Simulation summary

| crystal | space group | case | functional | remark | result | measured |
|---|---|---|---|---|---|---|
| K3AgO2 | #72 | - | r2SCAN | - | distance to the convex hull 21 meV atom⁻¹; atomisation energy per atom 2.90 eV/atom; density ρ 3.50 g/cm^3 | K3AgO2 (P212121): density = 3.45 g/cm³ (single crystal) |
| MgBeSe2 | #122 | lithium incorporated on the beryllium sublattice | r²SCAN with HSE06 band edges | further charges may be stable | luminescence band width at 300 K for capture of an electron by the defect with charge 0 0.41 eV | - |
| InSe3 | #1 | - | r²SCAN+rVV10 | - | bulk modulus B0 20 GPa | - |
| γ-Sn3N4 | - | using the r²SCAN-relaxed structure | r²SCAN0 | - | computed direct gap Eg^dir 2.59 eV | band gap = 1.6 eV (powder, soft X-ray absorption and emission spectroscopy) |
| Cu7Ru | #225 | - | PBEsol+DMFT | - | largest persistent d-electron local moment in the paramagnet 0.282 μ_B; maximum equal-time d-shell moment 1.459 μ_B; mass enhancement factor 1.140 | - |
| RbScS2 | R-3m | holes | r²SCAN with spin–orbit coupling | - | max. power factor/τ (T = 300 K) 11 ×10¹⁰ W/(m K² s); max. power factor/τ (T = 600 K) 24 ×10¹⁰ W/(m K² s); max. power factor/τ (T = 900 K) 38 ×10¹⁰ W/(m K² s) | - |
| GaN | - | tungsten interstitial defect | HSE06 | further charges may be stable | ε(+1/+2) − Ev 2.79 eV; Ec − ε(+1/+2) 0.41 eV | - |
| rock-salt CaTe | #225 | - | PBEsol | - | ΔEf -1.66 eV/atom | formation enthalpy = -272.1 kJ/mol |
| Ba3TeO6 | Fm-3m | - | r2SCAN | - | density of states effective mass for electrons 0.41 m₀; conduction band effective density of states Nc at 300 K 6.6e+18 cm^-3; splitting between the lowest and second-lowest conduction bands 0.24 eV; hole effective mass 3.3 m₀; mdh* 10 m₀; effective valence band density of states (300 K) 8.4e+20 cm^-3 | - |
| Rb3AcU2O9 | P-3m1 | - | r²SCAN shifted to the HSE06 gap | - | n(0) 1.97; high-frequency dielectric constant ε∞ 3.90; RI at 589 nm 2.03; Δn (long-wavelength limit) 0.002; optical birefringence at 589 nm 0.003; Abbe number Vd 25 | - |
| Nd3Pt2 | #148 | - | r2SCAN | - | intensity reflection coefficient at 450 nm 45 %; intensity reflection coefficient at 550 nm 55 %; intensity reflection coefficient at 633 nm 60 %; intensity reflection coefficient at 650 nm 60 % | - |
| Hf2InN | #160 | - | r2SCAN | - | electric field gradient (EFG) Vzz at indium nuclei -22.1 ×10²¹ V/m²; ηQ(In) 0.00; In NQCC (absolute value) 413 MHz; highest NQR transition frequency for In 68.9 MHz; electric field gradient (EFG) Vzz at nitrogen nuclei -0.33 ×10²¹ V/m²; ηQ(N) 0.00 | - |